Formula, Space group, Case, lab value, Method, Result
CsAgO, Cmcm, -, -, r2SCAN meta-GGA, heat of formation -0.9 eV per atom
zinc-blende InP, #216, -, electron mass 0.077 m_e (at Γ), DFT (PBE), electron band mass 0.04 mₑ
Na3Cr3Ti2O10, Cm, -, -, r2SCAN+U, mass density 3.82 g/cc; signed distance to the hull of all other phases (positive above) 7 meV atom⁻¹
Sn2Li, #123, -, -, DFT (PBEsol), calculated bandgap 0.0 eV
CaCu5-type Fe5Th, -, -, -, DFT (PBE), mass density 9.48 g/cc; signed distance to the hull of all other phases (positive above) -7 meV atom⁻¹; cohesive energy 5.19 eV per atom; N(EF) 1.14 per eV per atom
CdCl2, #166, external pressure of 6 GPa, CdCl2 (R-3m) at ambient pressure: volume 24.94 Å³/atom (diffraction), PBE+D3, volume per atom 22 Å3/atom
MoTaC2, #164, -, -, DFT-LDA, Debye temperature from elastic constants 632.8 K
rock-salt ZrC, #225, -, linear thermal expansion coefficient 6.82 10⁻⁶/K, "PBEsol, quasi-harmonic to first order", "αL (directional mean, 300 K, PBEsol) 5.6 ppm/°C; linear thermal expansivity α averaged from 300 K to 1000 K using the PBEsol functional 6.7 ppm/°C; mode-averaged Grüneisen parameter at 300 K calculated with the PBEsol functional 1.58"
ZrSc3CaSi5, #11, -, -, DFT (PBE), mass density 3.57 g/cc; cohesive energy 5.06 eV per atom; N(EF) 0.56 per eV per atom
antifluorite Li2Te, #225, -, -, GW (G0W0@PBE), calculated bandgap 3.6 eV
CrFeO4, #65, -, -, r2SCAN+U, mass density 4.86 g/cc; N(EF) 0.068 per eV per atom
NiCu2O3, #12, -, -, r2SCAN+U, largest atomic magnetic moment 1.65 μ_B; magnetization 0.00 T; energy by which FM order is favored over the best competing order -30.9 meV per magnetic atom
hcp Y, P63/mmc, +0.5% biaxial strain in the (0001) plane, "unstrained Y (hexagonal, P63/mmc): resistivity 35 μΩ cm (along c); unstrained Y (α, P63/mmc): electron–phonon coupling constant 0.3; unstrained Y (α, hcp, P63/mmc): resistivity 72 μΩ cm (in the basal plane, 298 K)", r2SCAN meta-GGA, "minimum optical phonon frequency ω_min at the Γ point (imaginary modes negative) 87.51 cm-1; ρab (phonon-limited, 300 K) 87.36 μΩ-cm; ρph(300 K) along c 35.20 μΩ-cm; electron-phonon coupling strength λ 0.685; electronic mean free path ℓ at 300 K 2.063 nm"
CoSrN, #63, -, -, r2SCAN+rVV10, mass density 5.02 g/cc; signed distance to the hull of all other phases (positive above) 18 meV atom⁻¹; cohesive energy 4.51 eV per atom
BaB2S4, #9, -, -, r2SCAN meta-GGA, heat of formation -1.1 eV per atom
Mo6SnSe2S6, #148, -, -, r2SCAN meta-GGA, heat of formation -0.7 eV per atom
MgZr2C, P63/mmc, -, -, r2SCAN meta-GGA, magnetic moment per atom 0.0 μ_B/atom
RbAu, P63/mmc, -, "RbAu (CsCl type, Pm-3m): density 6.78 g/cm³", HSEsol, mass density 6.49 g/cc
In2Zn2S5, #160, -, -, r2SCAN+rVV10, mass density 4.41 g/cc; signed distance to the hull of all other phases (positive above) 86 meV atom⁻¹; cohesive energy 3.45 eV per atom
InSCl, #59, -, -, r2SCAN+rVV10, mass density 4.23 g/cc; signed distance to the hull of all other phases (positive above) 15 meV atom⁻¹; cohesive energy 3.41 eV per atom
YPtN, F-43m, -, -, r2SCAN+D4, volume per atom 16 Å3/atom
Cu3CsSe2, #15, -, -, "a learned potential, which relaxed it where DFT didn't", equilibrium volume predicted by a machine-learned interatomic potential 29.41 Å3/atom; formation energy E_f from a purely MLIP-based relaxation -0.517 eV per atom; MLIP E_hull (MLIP-relaxed structure) 76 meV atom⁻¹
Cr2CN, #187, -, -, DFT (PBEsol), mass density 6.84 g/cc; N(EF) 0.58 per eV per atom
PdNiSb2, #164, -, -, r2SCAN meta-GGA, heat of formation -0.3 eV per atom
Al2AsP, #156, -, -, DFT (PBEsol), "elastic stiffness c33 158.9 GPa; elastic stiffness c44 33.19 GPa; Poisson's ratio (Hill) 0.280; hardness (Vickers, empirical estimate) 6.174 GPa; longitudinal acoustic velocity (polycrystalline average) 6.604 km s⁻¹; transverse elastic wave velocity in the polycrystal 3.653 km s⁻¹"
dolomite MgCaC2O6, #148, -, "shear modulus 45 GPa (dolomite, isotropic polycrystalline average), Young's modulus 116.6 GPa (dolomite), Poisson's ratio 0.3 (dolomite, isotropic polycrystalline average), longitudinal speed of sound 7.372 km/s (trigonal, 298 K, Hill average of single-crystal stiffnesses, ultrasonic pulse)", PET-OMAD-S (machine-learned potential), G_VRH 44.40 GPa; modulus of elasticity (Hill average) 114.9 GPa; frequency of the highest optical mode at Γ in the computed cell 1426 cm-1; alloy formation enthalpy from the R-3c parent compounds CaCO3 and MgCO3 -3.540 meV atom⁻¹; Poisson's ratio (Hill) 0.294; longitudinal acoustic velocity (polycrystalline average) 7.263 km s⁻¹
Br|Ge4|Cl at −0.7% strain with 10×10¹² holes per cm², -, -, -, "LDA (charged gate)", Stark shift of the band gap -22 meV; gate voltage -1.62 V
Sn2ZrS6, #12, -, -, r2SCAN meta-GGA, heat of formation -0.9 eV per atom
NiAs-type NiS, -, external pressure of 5 GPa, -, r2SCAN meta-GGA, ρλ figure of merit for basal-plane transport 15.49 10⁻¹⁶ Ω m²; ρ0λ along c 7.296 10⁻¹⁶ Ω m²
As2S3, -, two-dimensional crystal, -, revPBE+D3, heat of formation -0.1 eV per atom
CdRh6As4, #187, -, -, r2SCAN meta-GGA, mean absorption cross section per unit volume of a small sphere in water at wavelengths from 700 to 1350 nm 5.2 μm² per μm³; mean absorption cross section per unit volume of a small sphere in water at wavelengths from 400 to 700 nm 12.2 μm² per μm³
Li2O, Fm-3m, +2.4% biaxial strain in the (111) plane, -, DFT (PBEsol), minimum optical phonon frequency ω_min at the Γ point (imaginary modes negative) 402.3 cm-1